compound	space group	system	measured	theory	calculated energy gap [eV]
BeO	P42/mnm	+4.5% biaxial strain in the (110) plane	unstrained BeO (P63mc): band gap 10.6 eV	HSE06	8.25
1T-palladium diselenide	-	-	PdSe2 (layered pentagonal, Pbca): band gap 0.5 eV (optical transmission and reflection)	r2SCAN+D3(BJ)	0.00
Mg2La2Ag3AuGa2	C2	-	-	BLYP	0.00
Ga2Ge2Te7	C2/m	in the unit cell of Sc2Ge2Te7	-	HSE06	0.00
TaIrSi	F-43m	-0.75% biaxial strain in the (001) plane	-	PBEsol	0.71
Sr2NpO4	Pbam	-	-	r2SCAN+U	2.10
La6IrO12	R-3	biaxially strained by +3% in the (0001) plane	-	revPBE0	2.97
VNi4Al	C2/m	-	-	r2SCAN	0.00